Calculated properties

Q: What does r2SCAN give for BaGaSrZn (F-43m)?
A: The perceptual lightness L* is 84, the a* value is -4, the CIELAB b* (+ yellow, − blue) is -2 and the CIE 1976 a,b chroma is 4.

Q: What does r2SCAN+rVV10 give for Rb4VS4 (P42/nmc)?
A: The main component Vzz of the EFG tensor at Rb is 2.77 ×10²¹ V/m², the electric field gradient asymmetry η at the rubidium nucleus is 0.31, the modulus of the rubidium nuclear quadrupole coupling e²Qq/h is 8.94 MHz, the maximum rubidium nuclear quadrupole resonance (NQR) frequency is 4.54 MHz, the main component Vzz of the EFG tensor at V is -6.39 ×10²¹ V/m² and the electric field gradient asymmetry η at the vanadium nucleus is 0.00.

Task: estimate the r2SCAN result for VRhPt2 (Ama2).
Answer: dNN(Pt–Pt) 2.68 angstrom and shortest V–Rh distance 2.68 angstrom

Q: What does r2SCAN+U and HSE06 give for NbV2O6 (P1)?
A: The max. longitudinal piezo coefficient e is 2.92 C/m2, the highest longitudinal piezoelectric charge constant d is 11.3 pC/N, the maximum shear piezoelectric charge constant is 14.4 pC/N, the magnitude of the hydrostatic piezoelectric coefficient dh is 9.5 pC/N, the max. longitudinal piezo voltage constant g is 63.2 mV m/N and the highest thickness coupling coefficient k_t² is 16.6 %.

Task: estimate the r2SCAN result for La2Ni3P4Zn (P-4m2).
Answer: shortest Ni–P distance 2.29 angstrom, shortest Zn–P distance 2.44 angstrom and shortest La–P distance 3.06 angstrom

Q: What does r2SCAN give for BaYPt2P2 (P-3m1)?
A: The main component Vzz of the EFG tensor at P is -5.03 ×10²¹ V/m² and the electric field gradient asymmetry η at the phosphorus nucleus is 0.00.

Task: estimate the r2SCAN+U+rVV10 result for Cl9GeK3Mn2 (P-3m1).
Answer: net magnetic moment μ 0.00 μB/atom

Task: estimate the r2SCAN+rVV10 result for Hg2TeS (P-4m2).
Answer: ΔHf -0.15 eV per atom

Q: What does PET-OMAD-S (machine-learned potential) give for V5Zn (Cmmm)?
A: The lowest optical phonon frequency at Γ (imaginary shown as negative) is 115.9 cm^-1.

Q: What does HSE06 give for an Ag atom occupying an Al site in glassy Al–O (40 at.% Al and 60 at.% O) (mean value for the sites sampled) (remark: this method missed its lab check; a learned potential made the glass)?
A: The vertical transition level (0 → -1) relative to the valence band maximum is 3.40 eV, the energy separation from the vertical 0 → -1 level up to the conduction band edge is 2.06 eV, the vertical transition level (-1 → 0) relative to the valence band maximum is 0.55 eV, the energy separation from the vertical -1 → 0 level up to the conduction band edge is 4.87 eV, the vertical transition level (-1 → -2) relative to the valence band maximum is 4.36 eV and the energy separation from the vertical -1 → -2 level up to the conduction band edge is 1.10 eV.

Task: estimate the r2SCAN result for AgCO2 (silver(I) oxalate) (P21/c).
Answer: Ag-projected mean phonon frequency 89 cm^-1, C-projected mean phonon frequency 949 cm^-1 and O-projected mean phonon frequency 494 cm^-1

Q: What does r2SCAN give for α-lithia (remark: without LO-TO splitting)?
A: The highest phonon wavenumber at q = 0 (without LO–TO splitting) is 546 cm^-1.
In the lab, it shows a highest zone-centre phonon of 520 cm⁻¹ (antifluorite, powder, Raman spectroscopy).

Q: What does r2SCAN give for Fe2CuGa (I4/mmm)?
A: The avg. Bader vol. (Fe) is 11.7 Å³, the avg. Bader vol. (Cu) is 12.3 Å³ and the avg. Bader vol. (Ga) is 13.0 Å³.

Q: What does PBEsol give for Hf2BSe (R3m)?
A: The mean atomic volume is 16.5 A^3/atom.

Task: estimate the r2SCAN result for As2CoHfY (P63mc).
Answer: r²SCAN bandgap excluding SOC 0.14 eV

Q: What does PET-MAD-S 1.6 (machine-learned potential) give for SiW (P4/nmm)?
A: The lowest optical phonon frequency at Γ (imaginary shown as negative) is 158.3 cm^-1.